ordered BaSe$_{0.5}$S$_{0.5}$ (space group No. 166), native S interstitial (S$_{\mathrm{i}}$)
functional: HSE06 hybrid DFT
remark: further charges may be stable
E(2+/0) - E$_{VBM}$: 0.27 eV
E$_{CBM}$ - E(2+/0): 2.63 eV
E(0/2-) - E$_{VBM}$: 2.62 eV
E$_{CBM}$ - E(0/2-): 0.28 eV

As2O5 (space group P41212), S on O's site, site 8b at 0.02 0.76 0.67
functional: HSE06 hybrid DFT
E(1+/0) - E$_{VBM}$: 1.07 eV
E$_{CBM}$ - E(1+/0): 2.61 eV

NiCu$_3$Ga (space group No. 63)
functional: r2SCAN meta-GGA
orbital-resolved DOS at E$_F$ for Ni 3d (eV⁻¹ per Ni atom): 0.61
orbital-resolved DOS at E$_F$ for Cu 3d (eV⁻¹ per Cu atom): 0.11
orbital-resolved DOS at E$_F$ for Ga 4s (eV⁻¹ per Ga atom): 0.072
orbital-resolved DOS at E$_F$ for Ga 4p (eV⁻¹ per Ga atom): 0.41

Cs2AuI6Br (space group I4/mmm)
functional: r2SCAN+rVV10
shortest Au–I distance: 2.66 angstrom
shortest I–Br distance: 2.77 angstrom
shortest Cs–I distance: 4.24 angstrom

TiCo3B2 (space group P6/mmm)
functional: r2SCAN meta-GGA
imaginary part of the dielectric constant due to interband transitions at 0.5 eV: 72
imaginary part of the dielectric constant due to interband transitions at 0.75 eV: 46
imaginary part of the dielectric constant due to interband transitions at 1 eV: 29
imaginary part of the dielectric constant due to interband transitions at 1.25 eV: 32
imaginary part of the dielectric constant due to interband transitions at 1.5 eV: 33
imaginary part of the dielectric constant due to interband transitions at 2 eV: 22

Re$_2$P (101) surface (space group No. 62)
functional: RPBE
energy of nitrogen adsorption with the revised Perdew–Burke–Ernzerhof (RPBE) functional: -0.95 eV

MgHgO2 (space group C2/c), electrons
functional: r2SCAN+SOC
thermoelectric power at 600 K and a carrier density of 1e+18 cm⁻³: -531 μV K⁻¹
thermoelectric power at 600 K and a carrier density of 1e+19 cm⁻³: -335 μV K⁻¹
thermoelectric power at 600 K and a carrier density of 1e+20 cm⁻³: -164 μV K⁻¹
thermoelectric power at 600 K and a carrier density of 1e+21 cm⁻³: -72 μV K⁻¹

C$_2$H$_6$N$_4$S (space group No. 2)
functional: r2SCAN+rVV10
valence-band separation E$_{v1}$ − E$_{v2}$: 0.00 eV

Sr6ZrO8 (space group Fm-3m), N on O's site, site 24e at 0.21 0 0, in the growth that favours it most
functional: r2SCAN with HSE06 band edges
remark: further charges may be stable
E$_{form}$ at the VBM (q = +3): -1.85 eV
E$_{form}$ at the VBM (q = 0): 1.98 eV
E$_{form}$ at the VBM (q = -1): 4.41 eV

Mg2AlTaN4 (space group Pmn21), electrons
functional: HSE06+SOC
maximum PF/τ at room temperature with a Seebeck coefficient of at least 100 μV/K in magnitude: 4.9 ×10¹⁰ W/(m K² s)

Ca$_2$NiCu (space group No. 160)
functional: r2SCAN+rVV10
relaxation strain of the exfoliated layer: 1.0 %
repeat distance per layer in the bulk: 7.15 angstrom
shortest interlayer contact: 4.17 angstrom

AgCuSbO$_4$ (space group No. 74)
functional: r2SCAN+SOC
m$_{orb}$(Ag) for M ∥ b: 0.006 μ_B
m$_{orb}$(Cu) for M ∥ b: 0.025 μ_B
orbital contribution to the Ag magnetic moment with spins oriented along the a axis: 0.006 μ_B
orbital contribution to the Cu magnetic moment with spins oriented along the a axis: 0.036 μ_B

La$_2$Ir$_4$CoAs$_3$ (space group No. 115), neutral vacant Ir site (Va$_{\mathrm{Ir}}$) (site 1 of 3), 30-site supercell
functional: r2SCAN meta-GGA
average nearest-neighbor outward relaxation at the defect site: -0.081 angstrom
largest displacement of a host atom: 0.099 angstrom

ordered Zr$_{0.5}$Ti$_{1.5}$S$_3$ (space group No. 163)
functional: r2SCAN meta-GGA
shortest Ti–S distance: 2.47 angstrom
shortest Zr–S distance: 2.57 angstrom

Cu4Au11Zn9 (space group Cmmm)
functional: r2SCAN meta-GGA
bulk resistivity times mean free path along the axis where the product is largest: 13.1 ×10⁻¹⁶ Ω m²

Cu$_2$InAlSe$_4$ (space group No. 82), Cu-on-In antisite defect (Cu$_{\mathrm{In}}$), defect formation energy minimized over growth conditions
functional: r2SCAN with HSE06 band edges
remark: further charges may be stable
E$_{form}$ at the VBM (q = -1): 0.97 eV
E$_{form}$ at the VBM (q = -2): 2.30 eV

Sr$_3$Al$_2$Sb$_4$ (space group No. 12)
functional: r2SCAN+rVV10
mean Bader atomic volume of strontium: 21.2 Å^3
mean Bader atomic volume of aluminum: 12.0 Å^3
mean Bader atomic volume of antimony: 48.7 Å^3

TlTiSnCl6 (space group C2/c)
functional: r2SCAN+U+rVV10
centroid of the occupied Sn 5s PDOS (E$_{VBM}$ = 0): -5.11 eV
occupation n_5p per Sn atom: 1.3
occupation n_3p per Cl atom: 5.4
centroid of the occupied Cl 3p PDOS (E$_{VBM}$ = 0): -3.27 eV

Hf$_2$VIr$_3$ (space group No. 166)
functional: r2SCAN meta-GGA
bulk resistivity times mean free path along the axis where the product is largest: 13.4 ×10⁻¹⁶ Ω m²

bismuth selenite (space group No. 14), F-on-O substitution (F$_{\mathrm{O}}$), crystallographic site 4e, x/a = 0.06, y/b = 0.05, z/c = 0.43
functional: r2SCAN with HSE06 band edges
ZPL (h⁺ capture at q = 0): 2.54 eV
relaxation energy for hole capture in charge state 0: 1.61 eV
mean phonon energy ħω for hole capture at q = 0: 37 meV
lower bound on the Huang–Rhys factor S for hole capture in charge state 0: 43.8
classical nonradiative hole-trapping barrier (defect charge 0 before capture): 0.14 eV
PL peak position for radiative hole capture by the 0 charge state: 0.94 eV

Zr$_3$Mn$_2$Si$_3$ (space group No. 63)
functional: r2SCAN meta-GGA
maximum sphere-projected spin moment: 3.00 μ_B
energy of the lowest competing magnetic order relative to the lowest altermagnetic order: -57 meV per magnetic atom

polonium (space group No. 221)
functional: PET-MAD-S 1.6 (machine-learned potential)
mean atomic volume: 36.8 Å³/atom
experiment: volume 37.43 Å³/atom (283 K, diffraction)

Ni$_2$CuSi$_2$ (space group No. 11)
functional: r2SCAN meta-GGA
E$_{form}$: -0.30 eV per atom

Mg16MnAl12 (space group Cm)
functional: r2SCAN meta-GGA
stiffness coefficient c$_{44}$: 40.1 GPa
stiffness coefficient c$_{55}$: 26.4 GPa
stiffness coefficient c$_{66}$: 23.6 GPa
stiffness coefficient c$_{15}$: 0.1 GPa
stiffness coefficient c$_{25}$: -0.3 GPa
stiffness coefficient c$_{35}$: 1.9 GPa

CsNaLaRuO$_6$ (space group No. 216)
functional: SCAN+rVV10
mean atomic volume: 15.4 Å³/atom

NpSnBr5 (space group P21/m)
functional: HSE06 hybrid DFT
calculated direct gap E$_g$^dir: 2.88 eV

ScVCo (space group Imma)
functional: r2SCAN meta-GGA
optical absorption per unit volume of a small spherical particle in water between 400 and 700 nm: 12 μm²/μm³
optical absorption per unit volume of a small spherical particle in water between 700 and 1350 nm: 3.7 μm²/μm³

1T-niobium diselenide, +0.75% axial strain in the [1-100] direction
functional: HSE06+D3(BJ)
lowest optical-branch frequency at the BZ center (negative for an imaginary mode): 159.7 1/cm

tetragonal PbTiO$_3$(100) covered by trigonal ZrTe$_2$(0001)
functional: r2SCAN+rVV10 with HSE06 band edges
remark: this method failed a lab check: a barrier's change between two metals on one substrate
n-type Schottky barrier height: 1.79 eV
p-type Schottky barrier height: 1.06 eV

RhAuZn (space group P63/mmc)
functional: r2SCAN meta-GGA
reflectance at 450 nm: 54 %
reflectance at 550 nm: 59 %
reflectance at 633 nm: 63 %
reflectance at 650 nm: 65 %

Ni$_7$Sn$_3$ (space group No. 12)
functional: r2SCAN meta-GGA
g(E$_F$): 0.52 per eV per atom

T-yttrium tantalate (space group No. 88)
functional: HSE06 hybrid DFT
calculated band gap E$_g$: 6.09 eV
experiment: YTaO4 (phase not stated): optical gap 5.2 eV (luminescence excitation spectrum)